First-principles data

r²SCAN gives Mg2ZnHgF4 (space group P2/m) a volume per atom of 16.4 Å³ per atom.
PET-OMat-S (machine-learned potential) gives Co3AgAu3 (space group I4mm) a volume per atom of 15.0 Å³ per atom.
PBEsol predicts that Lu2AsBi (space group R-3m) has a volume per atom of 25.2 Å³ per atom.
r²SCAN+D4 predicts that TiTeSe (space group C2/m) has a volume per atom of 25.2 Å³ per atom.
PET-OMat-S (machine-learned potential) predicts that PbPr2Sc2O7 (space group I4/mmm) (at 6 GPa) has a volume per atom of 13.8 Å³ per atom.
PBEsol predicts that ScPtPd2 (space group P4/mmm) has a volume per atom of 15.3 Å³ per atom.
As measured, Zr2Ga (I4/mcm) has a volume of 20.39 Å³/atom (diffraction). r²SCAN predicts that Zr2Ga (space group P63/mmc) has a volume per atom of 20.0 Å³ per atom.
r²SCAN gives Sr2Ag6ZnGa (space group C2/m) a volume per atom of 23.6 Å³ per atom.
r²SCAN predicts that EuBe13 (space group Fm-3c) has a volume per atom of 9.7 Å³ per atom.
HSE06 predicts that BeCd2S3 (space group P-3m1) has a volume per atom of 17.5 Å³ per atom.
PET-MAD-S 1.6+D3(BJ) (machine-learned potential) predicts that C2H6Hg2O6Te2 (space group C2/c) (under 6 GPa pressure) has a volume per atom of 10.3 Å³ per atom.
r²SCANh predicts that Ag4HgGa3(SO4)8 (space group C2/m) has a volume per atom of 12.7 Å³ per atom.
r²SCAN+rVV10 predicts that Ag2ZnBr4 (space group I-42m) has a volume per atom of 29.1 Å³ per atom.
OFR2 predicts that Pb3Ge5 (space group Pmm2) has a volume per atom of 28.9 Å³ per atom.
PBEsol gives VTaS4 (space group P2/c) a volume per atom of 17.4 Å³ per atom.
r²SCAN gives GdPdGe (space group Pmmn) a volume per atom of 19.8 Å³ per atom.